Computed values

compound; space group; system; method; result; experimental value
trigonal MoW2; P-3m1; -; PBEsol, quasi-harmonic to first order, at constant pressure; molar heat capacity Cp at room temperature using the PBEsol functional 72.0 J/(mol K); -
orthorhombic Ti2HfO; Cmmm; -; PBEsol, quasi-harmonic to first order, at constant pressure; molar heat capacity Cp at room temperature using the PBEsol functional 87.6 J/(mol K); -
tetragonal ZnBaPF; P4/nmm; element: Zn; PBEsol, harmonic; "ω_upper/ω_lower for the first phonon band gap (PBEsol, 1 if none) 1.17; zero-point vibrational energy calculated with PBEsol 32.5 meV/atom; S_vib (298 K, PBEsol) 132.4 J/(mol K); constant-volume heat capacity at 298 K (PBEsol, harmonic approximation) 93.2 J/(mol K); average Zn vibrational frequency (PBEsol) 132 cm-1; PBEsol rms displacement of Zn along one axis at 298 K 0.101 angstrom"; -
LaRuSi3; I4mm; -; PBEsol, quasi-harmonic to first order, at constant pressure; molar heat capacity Cp at room temperature using the PBEsol functional 114.5 J/(mol K); -
orthorhombic Cr2Al2Bi2O9; Pbam; -; a learned potential, harmonic, on a structure that the potential relaxed and DFT didn't; "upper-to-lower edge frequency ratio of the lowest phonon band gap (machine-learning potential, 1 if no gap) 1.08; MLIP zero-point energy E_ZPE 75.2 meV/atom; vibrational contribution to the entropy at T = 298 K (ML potential) 266 J/(mol K)"; -
WCu; P4/nmm; -; PET-OMAD-S (machine-learned potential); "minimum optical phonon frequency ω_min at the Γ point (imaginary modes negative) 92.45 cm-1; average linear CTE at room temperature 8.514 10⁻⁶/K; linear thermal expansivity normal to the c-axis at room temperature 6.232 10⁻⁶/K; linear thermal expansivity along c at room temperature 13.08 10⁻⁶/K; average Grüneisen parameter at room temperature 1.924; isobaric heat capacity Cp at room temperature 48.30 J/(mol K)"; -
L12 AuPd3; -; -; PET-OMAD-S (machine-learned potential); "average linear CTE at room temperature 11.29 10⁻⁶/K; average Grüneisen parameter at room temperature 2.226; isobaric heat capacity Cp at room temperature 98.08 J/(mol K); entropy S at T = 298.15 K 149.64 J/(mol K)"; -
NaCl-type RbBr; -; at 1.5 GPa; GGA-PBE; "isobaric heat capacity Cp at room temperature 50.84 J/(mol K); entropy S at T = 298.15 K 104.08 J/(mol K)"; RbBr (Fm-3m) at ambient pressure: heat capacity 12.68 cal/(mol K) (298 K), standard entropy 110 J/(mol K) (298 K)
AgAl; P-3m1; -; GGA-PBEsol; "minimum optical phonon frequency ω_min at the Γ point (imaginary modes negative) 55.06 cm-1; average linear CTE at room temperature 19.06 10⁻⁶/K; linear thermal expansivity normal to the c-axis at room temperature 16.33 10⁻⁶/K; linear thermal expansivity along c at room temperature 24.54 10⁻⁶/K; average Grüneisen parameter at room temperature 2.393; isobaric heat capacity Cp at room temperature 49.50 J/(mol K)"; -
layered CoLiO2; R-3m; at 10 GPa; GGA-PBEsol; "minimum optical phonon frequency ω_min at the Γ point (imaginary modes negative) 306.0 cm-1; average linear CTE at room temperature 8.118 10⁻⁶/K; average Grüneisen parameter at room temperature 1.267; isobaric heat capacity Cp at room temperature 69.16 J/(mol K); entropy S at T = 298.15 K 47.40 J/(mol K)"; CoLiO2 (R-3m) at ambient pressure: linear thermal expansion coefficient 13 10⁻⁶/K (polycrystal, 95% dense, 323 to 673 K, dilatometry), heat capacity 71.56 J/(mol K) (298.15 K, adiabatic calorimetry), standard entropy 52.44 J/(mol K) (298.15 K, adiabatic calorimetry)
hcp Re; P6_3/mmc; at 8 GPa; PET-OMAD-S (machine-learned potential); entropy S at T = 298.15 K 36.14 J/(mol K); Re (hcp, P63/mmc) at ambient pressure: standard entropy 36.86 J/(mol K) (298.15 K)
AlB2-type Al2Th; -; -; PBEsol, harmonic, at constant volume; constant-volume heat capacity at 298 K (PBEsol, harmonic approximation) 67.8 J/(mol K); -
hexagonal Be; P6_3/mmc; -; GGA-PBE; "minimum optical phonon frequency ω_min at the Γ point (imaginary modes negative) 467.2 cm-1; average linear CTE at room temperature 10.18 10⁻⁶/K; linear thermal expansivity normal to the c-axis at room temperature 11.24 10⁻⁶/K; linear thermal expansivity along c at room temperature 8.052 10⁻⁶/K; average Grüneisen parameter at room temperature 1.160; isobaric heat capacity Cp at room temperature 15.79 J/(mol K)"; linear thermal expansion coefficient 12 10⁻⁶/K (fibre), linear thermal expansion coefficient 12.3 10⁻⁶/K (hcp, in the basal plane, 293 K), linear thermal expansion coefficient 11 10⁻⁶/K (A3, single crystal, along c), Grüneisen parameter 1.17, heat capacity 16.45 J/(mol K) (hexagonal, 298 K)
rhombohedral ZnGeN2; R3m; -; PET-OMAD-S (machine-learned potential); entropy S at T = 298.15 K 73.32 J/(mol K); -
KMgBi; P4/nmm; temperature: 300; self-consistent phonons (a learned potential corrected by PBEsol, on DFT's structure as the potential relaxed it when warm); "SCPH phonon entropy at room temperature using a machine-learned potential corrected to PBEsol 129.0 J/(mol K); SCPH phonon stabilisation temperature with an interatomic potential corrected to PBEsol 0.0 K"; -
zinc-blende BSb; -; -; DFT-LDA; "average linear CTE at room temperature 4.431 10⁻⁶/K; average Grüneisen parameter at room temperature 0.840; isobaric heat capacity Cp at room temperature 37.14 J/(mol K); entropy S at T = 298.15 K 41.08 J/(mol K)"; -